- NaNbO2 (P63/mmc, 8 atoms per cell, diffraction): volume of the conventional unit cell (measured) 88.08 Å³
- Ba2ScOsO6 (Fm-3m, Z = 4, 295 K, powder X-ray diffraction): volume of the conventional unit cell (measured) 541.8 Å³
- C (diamond, Fd-3m, 8 atoms per cell, 300 K): volume of the conventional unit cell (measured) 45.38 Å³
- DyCrO4 (Imma, Z = 4, diffraction): volume of the conventional unit cell (measured) 319.8 Å³
- Nd2Zr3Mo9O36 (R-3c, hexagonal axes, Z = 6, diffraction): volume of the conventional unit cell (measured) 4867 Å³
- MnP (Pnma, Z = 4, single crystal, 298 K, single-crystal X-ray diffraction): volume of the conventional unit cell (measured) 98.28 Å³
- MgMoH2O5 (P-1, Z = 2, diffraction): volume of the conventional unit cell (measured) 212.2 Å³
- CeSb (B1, Fm-3m, Z = 4): volume of the conventional unit cell (measured) 260.7 Å³
- PtSe2 (Cd(OH)2 type, P-3m1, 3 atoms per cell, 293 K, X-ray powder diffraction): volume of the conventional unit cell (measured) 61.15 Å³
- BaSn2S5 (Pccn, 32 atoms per cell, 293 K, diffraction): volume of the conventional unit cell (measured) 806.6 Å³
- CeMg2 (Cu2Mg type (C15), Fd-3m, 24 atoms per cell, phase listed for 615-750 C): volume of the conventional unit cell (measured) 654 Å³
- CdTiO3 (E2_2 (ilmenite type), R-3, hexagonal axes, 30 atoms per cell): volume of the conventional unit cell (measured) 358 Å³